Calculated properties

Calculations on Ce2MnO2Te2 (space group C2/m) with r²SCAN yield a separation of the two highest valence bands in the VBM spin channel of 0.00 eV.
With r²SCAN, we obtain for the β-lead fluoride (110) surface (terminated by half a plane of PbF<sub>2</sub> over PbF<sub>2</sub>) a calculated E<sub>g</sub>(surface) of 4.80 eV.
With r²SCAN, we obtain for orthorhombic LiAc<sub>4</sub>AuO<sub>8</sub> (space group Cmmm, #65) an electron effective mass m<sub>e</sub>* along the a direction of 0.80 mₑ and an effective mass of electrons along the crystallographic c axis of 0.80 mₑ.
Calculations on monoclinic KCaPu<sub>2</sub>Br<sub>8</sub> (space group P2/m, #10) with r2SCAN+U yield a magnitude of C<sub>Q</sub>(Ca) of 1.87 MHz and a highest pure quadrupole resonance frequency of calcium of 0.400 MHz.
Calculations on monoclinic Hf<sub>6</sub>Te<sub>7</sub>Se<sub>5</sub> (space group Pm, #6) with rev-vdW-DF2 yield a DOS within ~0.4 eV of E<sub>F</sub> of 0.225 states/eV per atom and an energy of mixing ΔE<sub>mix</sub> (reference states: HfSe<sub>2</sub> and HfTe<sub>2</sub>, both in space group R-3m) of 10.80 meV per atom.
Calculations on monoclinic ordered Sr<sub>0.5</sub>Ca<sub>0.5</sub>TiGeO<sub>5</sub> (space group P2<sub>1</sub>, #4) with r²SCAN yield an elastic tensor component C<sub>46</sub> of 30.5 GPa.
With OFR2, we obtain for cubic barium bromoiodide (BaIBr) (space group F-43m, #216) a calculated VBM–CBM gap of 4.25 eV. When BaIBr (Pnma) is measured, the optical gap is 5.35 eV (exciton peak in VUV luminescence excitation spectrum).
With r²SCAN, we obtain for tetragonal ordered LaIr<sub>2</sub>Sb<sub>0.5</sub>As<sub>1.5</sub> (space group P-4m2, #115) a Drude plasma frequency of 3.21 eV, a square root of the mean-square Fermi velocity of 4.26 ×10⁵ m/s, a figure of merit ρ<sub>0λ</sub> of 21.9 ×10⁻¹⁶ Ω m², a lowest plasma frequency ω<sub>p</sub> of 3.19 eV, a largest principal value of ω<sub>p</sub> of 3.22 eV and a ρλ along the most favorable axis of 20.3 ×10⁻¹⁶ Ω m².
Calculations on orthorhombic aluminum tungstate (Al<sub>2</sub>W<sub>3</sub>O<sub>12</sub>) (space group Pbcn, #60) with r²SCAN yield a closest W–O contact distance of 1.77 Å and a closest Al–O contact distance of 1.86 Å.
With r²SCAN, we obtain for monoclinic Sc<sub>2</sub>W<sub>3</sub>Ge<sub>4</sub> (space group P2<sub>1</sub>/c, #14) a V<sub>zz</sub>(Sc) of -0.79 ×10²¹ V/m², an asymmetry parameter of the electric field gradient at Sc of 0.55, a magnitude of C<sub>Q</sub>(Sc) of 4.19 MHz and a highest pure quadrupole resonance frequency of scandium of 0.869 MHz.
Calculations on cubic Sc<sub>2</sub>RhZn (space group Fm-3m, #225) with HSE yield a ΔH<sub>f</sub> of -0.78 eV/atom.
Calculations on orthorhombic Rb<sub>3</sub>Pb<sub>2</sub>Br<sub>3</sub>Cl<sub>4</sub> (space group Imm2, #44) with HSE yield a calculated VBM–CBM gap of 3.08 eV.